Simulation summary

At the r2SCAN level, HfO₂ [Pbcn] shows a volume of 12.2 Å³/atom. In experiments on HfO2 (P21/c), the volume is 11.53 Å³/atom (diffraction).
At the r2SCAN level, BaTlPb [P3m1] shows a density of 8.14 g/cm³, an energy above competing phases of 21 meV/atom, a cohesive energy of 2.87 eV/atom and a states at Fermi level of 0.43 per eV per atom.
At the PET-OMAD-S+D3(BJ) (machine-learned potential) level, ZnSiN₂ [P3m1] shows a lowest optical phonon at the zone centre (negative if imaginary) of 172.8 cm⁻¹.
At the at 0 K, r2SCAN+rVV10 level, CsZnP [P6̄m2] shows a largest clamped Pockels coefficient r of 1.93 pm/V, a largest clamped n³r of 44.3 pm/V and a clamped n³r over the permittivity along the field in the best direction of 3.82 pm/V.
According to PBEsol+D3(BJ), a sheet of H2CdO2 [P-3m1] (3 layers) has a cleavage energy of 1.01 J/m2.
At the r2SCAN level, V₂GaC MAX phase shows a density of 6.47 g/cm³, a cohesive energy of 5.54 eV/atom and a states at Fermi level of 0.58 per eV per atom. As measured, it has a density of 6.39 g/cm³ (theoretical density from lattice parameters).
At the PBE level, LiLa₂FeO₆ [P2₁/c] shows a largest atomic moment of 2.18 μB, a magnetisation of 0.00 T and a lead of parallel spins over the best other order of -13 meV per magnetic atom.
At the r2SCAN level, Th₂AlH₄ [I4/mcm] shows a density of 8.66 g/cm³, an energy above competing phases of 43 meV/atom, a cohesive energy of 4.05 eV/atom and a states at Fermi level of 0.21 per eV per atom.
According to r2SCAN, LiYCu2P2 [P-3m1] has a formation energy of -0.91 eV/atom.
At the r2SCAN level, CsI [Fm-3m] shows a density of 3.65 g/cm³ and a cohesive energy of 2.74 eV/atom. In the lab, CsI (Pm-3m) shows a density of 4.5 g/cm³ (undoped) and a cohesive energy of 534 kJ/mol (heats of formation).
At the the static χ⁽²⁾, static, by perturbation theory level, PbFCl-type CaHCl shows a largest static d for like polarisations of 0.00 pm/V and a powder-averaged static d of 0.00 pm/V.
According to a learned potential, quasi-harmonic to first order, on a structure that the potential relaxed and DFT didn't, YSi [Cmcm] has a mean linear thermal expansion at 300 K by a learned potential of 9.0 10⁻⁶/K, a mean linear thermal expansion from 300 to 1000 K by a learned potential of 9.7 10⁻⁶/K, a mean Grüneisen parameter at 300 K by a learned potential of 1.48, a thermal pressure coefficient at 300 K by a learned potential of 2.61 MPa/K, a thermal expansion along a at 300 K by a learned potential of 6.2 10⁻⁶/K and a thermal expansion along b at 300 K by a learned potential of 9.9 10⁻⁶/K.
At the r2SCAN+rVV10 level, λ-Ta₂O₅ shows a density of 8.58 g/cm³, an energy above competing phases of 27 meV/atom and a cohesive energy of 7.52 eV/atom. In experiments on Ta2O5 (phase not stated), the cohesive energy is 7.16 eV per atom (atomization enthalpy at 298 K, from measured heats, thermochemical cycle). In experiments on Ta2O5 (rhombic), the density is 8.2 g/cm³.
At the HSE (33% exact exchange) defect energies in mass action level, GaP grown in a hydrogen ambient (10^−2 bar, 850 °C, anion share 0.25) with Zn at a doping level of 10^16.8 cm⁻³ and given a post-growth anneal at 500 °C shows a log10 of the holes per cm³ of 16.78, a log10 of the solubility per cm³ of 18.93 and a supersaturation of -0.905 eV.
At the strained cells' stresses (r2SCAN) level, Pb₄ZrTi₃O₁₂ [I4mm] (temperature: 300, bands: hse06, carriers: holes, doping: 19) shows a longitudinal modulus, as AMSET was given it of 139 GPa.
According to GW (G₀W₀@PBEsol), alpha-quartz SiO2 [P3121] (+1% biaxial strain in the (0001) plane) has a computed smallest direct gap of 9.152 eV. Measurements on unstrained SiO2 (P42/mnm) find an optical gap of 8.75 eV (single crystal, 290 K, optical absorption threshold).
At the r2SCAN level, Lu₂IrPd [Pmc2₁] shows a density of 13.30 g/cm³, an energy above competing phases of 87 meV/atom, a cohesive energy of 5.91 eV/atom and a states at Fermi level of 0.44 per eV per atom.
At the MS2 level, α-Hf (at 1.5 gigapascals) shows a density of states within about 0.2 eV of the Fermi level of 0.729 states/eV per atom and a mean Fermi velocity of 3.890 10⁵ m/s.
According to PET-OMat-S+D3(BJ) (machine-learned potential), a 2D form of WSSe (parallel bilayer, Se-on-S stacking) has a binding energy of the two layers of 0.393 J/m².
At the PBE level, Si₂As₂O [Cmc2₁] shows a hole mass (harmonic mean over directions) of 0.735 m_e, a shear modulus (Hill average) of 28.92 GPa, a Young's modulus (Hill average) of 66.85 GPa, a Poisson's ratio (Hill average) of 0.156 and a longitudinal speed of sound in a polycrystal of 4.494 km/s.
At the r2SCAN level, Sc₂(CN₂)₃ [R32] shows a volume of 13.6 Å³/atom.
According to PBE+rVV10L, a 2D form of ZrTe₂ [P3̄m1] (thickness of 3 layers) has a density of states within about 0.2 eV of the Fermi level of 0.330 states/eV per atom.
According to r2SCAN+rVV10, Rb₃HgBr₅ [I4/mcm] has a bulk modulus of 14 GPa.
At the PBE+D3(BJ) level, KAgBr₂ [P3̄m1] shows a static dielectric constant of 8.0.